{"formula": "Pt2Mg4SrLi3", "sg": "No. 166", "xc": "DFT-r2SCAN", "formation energy from the elements [eV atom⁻¹]": -0.46}
{"formula": "LiICl4", "sg": "P-1", "xc": "r2SCAN+D4", "lowest optic-mode frequency ω_opt,min [cm-1]": 71, "highest zone-centre vibrational frequency including the LO shift [cm-1]": 383, "total bandwidth of hyperbolic dispersion [cm-1]": 266, "frequency of the softest polar mode [cm-1]": 71}
{"formula": "Ta2Hf2Sr2O11", "sg": "No. 14", "xc": "DFT-HSE06", "atomic volume [Å³ per atom]": 12.7}
{"formula": "HgMgNa4F8", "sg": "No. 2", "xc": "r2SCAN+rVV10", "net spin moment [μB/atom]": 0.00}
{"formula": "Rb5TeCl3", "sg": "No. 63", "xc": "DFT-HSE06", "calculated smallest direct gap [eV]": 2.44}
{"formula": "SnZrO4", "sg": "No. 13", "xc": "r2SCAN+rVV10", "formation energy from the elements [eV atom⁻¹]": -2.83}
{"formula": "CaBi2F8", "sg": "I4/mmm", "xc": "DFT-r2SCAN", "calculated energy gap [eV]": 4.28}
{"formula": "CsLi2BS3", "sg": "Pnma", "xc": "G0W0 with the Bethe-Salpeter equation (from r2SCAN)", "remark": "estimated for the indirect exciton, with the direct one at 3.97 eV", "calculated G0W0+BSE optical gap [eV]": 3.88}
{"formula": "AgTl2SbTe4", "sg": "No. 121", "xc": "r2SCAN+rVV10", "crystal density [g/cm³]": 7.49, "cohesive energy E_c [eV atom⁻¹]": 2.74, "N(E_F) [per eV per atom]": 0.018}
{"formula": "TiSiC2", "sg": "R3m", "case": "+1% biaxial strain in the (0001) plane", "xc": "PET-MAD-S 1.6+D3(BJ) (machine-learned potential)", "softest optical mode frequency at q = 0 (negative if unstable) [cm-1]": 202.3, "mean κ_lat (T = 300 K) [W m-1 K-1]": 142.1, "in-plane (⊥ c) lattice thermal conductivity at room temperature [W m-1 K-1]": 158.2, "lattice thermal conductivity κ_L along c at room temperature [W m-1 K-1]": 110.1, "mean phonon thermal conductivity κ_ph at room temperature, excluding phonon-isotope scattering [W m-1 K-1]": 161.2}
{"formula": "BiSrO2I", "sg": "No. 12", "xc": "r2SCAN+rVV10", "crystal density [g/cm³]": 6.66, "energy relative to competing phases [meV/atom]": 20, "cohesive energy E_c [eV atom⁻¹]": 4.37}
{"formula": "HfSe2", "sg": "No. 194", "case": "2D form, 4-layer", "xc": "PBE+D3(BJ)", "cleavage energy E_cl [J m⁻²]": 0.44}
{"formula": "RuAlO4", "sg": "No. 14", "xc": "r2SCAN+rVV10", "crystal density [g/cm³]": 5.46, "energy relative to competing phases [meV/atom]": 7, "cohesive energy E_c [eV atom⁻¹]": 5.67}
{"formula": "ZnBeSe2", "sg": "No. 160", "case": "+1.5% (0001) biaxial strain, out-of-plane dimension fixed", "xc": "PBE0@PBE", "calculated energy gap [eV]": 4.02}
{"formula": "GeSnS2", "sg": "No. 99", "case": "4 GPa", "xc": "rSCAN", "calculated energy gap [eV]": 0.00}
{"formula": "α-BiB3O6", "sg": "No. 5", "xc": "an optimally tuned hybrid (PBE-based, with a spin-orbit correction)", "calculated E_g^dir − E_g (optimally tuned hybrid) [eV]": 0.15}
{"formula": "NiThSi2", "sg": "No. 63", "xc": "BEEF-vdW", "formation energy from the elements [eV atom⁻¹]": -0.83}
{"formula": "K4OBr2", "sg": "I4/mmm", "xc": "PET-MAD, quasi-harmonic to first order, on a structure that the potential relaxed and DFT didn't", "direction-averaged linear CTE at room temperature (MLIP) [×10⁻⁶ K⁻¹]": 32.6, "average Grüneisen parameter at room temperature from a machine-learning potential": 1.26, "α_V K_T (300 K, ML potential) [MPa/K]": 1.59, "linear thermal expansion coefficient along the a axis at room temperature from a machine-learning potential [×10⁻⁶ K⁻¹]": 34.7, "MLIP-predicted axial thermal expansion coefficient α_b at room temperature [×10⁻⁶ K⁻¹]": 34.7, "α_c (300 K, MLIP) [×10⁻⁶ K⁻¹]": 28.3}
{"formula": "KPd2Te3", "sg": "R-3m", "xc": "DFT-HSE06", "calculated energy gap [eV]": 0.52}
{"formula": "perovskite MgKF3", "sg": "No. 221", "observed": "volume = 12.70 Å³/atom (diffraction)", "xc": "vdW-DF-cx", "atomic volume [Å³ per atom]": 13.2}
{"formula": "NbGeSb", "sg": "No. 129", "case": "wavelength: 633, thickness: 10", "xc": "DFT-r2SCAN", "smallest principal plasma frequency ħω_p [eV]": 2.06, "reflectivity at 633 nm [%]": 49, "plasmonic FOM (−Re ε/Im ε) at 633 nm": 0.00, "lightness in CIE L*a*b* colour space": 76, "color coordinate a*": -1, "b* component in CIE L*a*b* color space": -3}
{"formula": "InScCu2O4", "sg": "No. 166", "xc": "DFT-HSE06", "calculated energy gap [eV]": 2.14}
{"formula": "OsSe2", "sg": "Pnnm", "xc": "DFT-PBEsol", "softest optical mode frequency at q = 0 (negative if unstable) [cm-1]": 108.9, "mean κ_lat (T = 300 K) [W m-1 K-1]": 33.25, "mean phonon thermal conductivity κ_ph at room temperature, excluding phonon-isotope scattering [W m-1 K-1]": 36.01}
{"formula": "MgB2C2", "sg": "No. 164", "xc": "r2SCANh", "calculated smallest direct gap [eV]": 2.75, "crystal density [g/cm³]": 2.57}